{"compound": "GaNaO2", "space_group": "R-3m, #166", "method": "HSE06", "formation energy [eV per atom]": -1.89}
{"compound": "LiSiON", "space_group": "Pca21", "method": "r²SCAN", "mean electron effective mass [electron masses]": 0.52}
{"compound": "PrRe2C2", "space_group": "Fddd", "method": "r²SCAN", "density [g/cm³]": 12.29, "energy above competing phases [meV/atom]": 203, "states at Fermi level [per eV per atom]": 0.43}
{"compound": "Cs2O2", "space_group": "Immm, #71", "method": "r2SCAN+rVV10", "volume [Å³ per atom]": 25.4, "experiment": "volume 26.11 Å³/atom (diffraction)"}